Simulation summary

YAu₂Ge₂ in I4/mmm, no. 139, P = 6 GPa
functional: TM
DOS within ~0.2 eV of EF: 0.219 states/eV per atom

antifluorite Rh₂P(110)/cubic ZrRu(110) junction
functional: r²SCAN+rVV10
separation work: 4.07 J/m2
minimum distance across the interface d_min: 2.46 Å
work function difference (film minus the substrate): 0.59 eV

ordered Sn₀.₅Si₀.₅O₂ in Cmmm, no. 65
functional: GGA-PBEsol
K0: 242 GPa

CoW₃(PO₄)₆ in R3, no. 146
functional: r²SCAN+U
Vzz at the Co nucleus: 9.40 ×10²¹ V/m²
EFG asymmetry parameter η at the Co site: 0.00
magnitude of e²qQ/h at the Co site: 95.5 MHz
position of the highest-frequency peak in the cobalt NQR spectrum: 20.5 MHz

In₂Sn₂S₅ in C2/m, no. 12
functional: HSE
calculated monolayer bandgap Eg: 1.30 eV

ZnTiN₂ in I4̄2d, no. 122
functional: r²SCAN
constant-volume specific heat capacity at 298 K: 0.516 J/(g K)

ZnHOF in R3m, no. 160, initially R3m
functional: SOGGA11
minimum optical phonon frequency ω_min at the Γ point (imaginary modes negative): 149.3 1/cm

M'-type GdTaO₄(001)/trigonal SrSb₂O₆(101̄2) junction
functional: r²SCAN+rVV10
separation work: 1.41 J/m2
minimum distance across the interface d_min: 1.97 Å
potential step due to the interface dipole: 0.0454 eV

chalcopyrite ZnSiP₂
functional: r²SCAN, Reuss's bound at 300 K
K0: 91 GPa
measured: bulk modulus 97.5 GPa (powder)

Ti3Rh in Cmcm, (001) surface, 8.8 Å film
functional: PBEsol+DMFT
highest long-lived on-site d-electron moment in the paramagnetic (PM) phase: 0.315 μ_B
largest instantaneous d-electron local moment: 1.722 μ_B
quasiparticle mass enhancement 1/Z: 1.242

LaSc₂Fe₉ in R3̄m, no. 166
functional: r²SCAN
shear modulus μ: 56.0 GPa
Young modulus: 145 GPa
ν: 0.29
mass density: 6.74 g/cm^3
bulk modulus B: 115 GPa
universal anisotropy index A^U: 0.11

TaPd₂Cu in I4/mmm, no. 139
functional: r²SCAN
density of states at the Fermi energy including spin-orbit interaction: 0.42 per eV per atom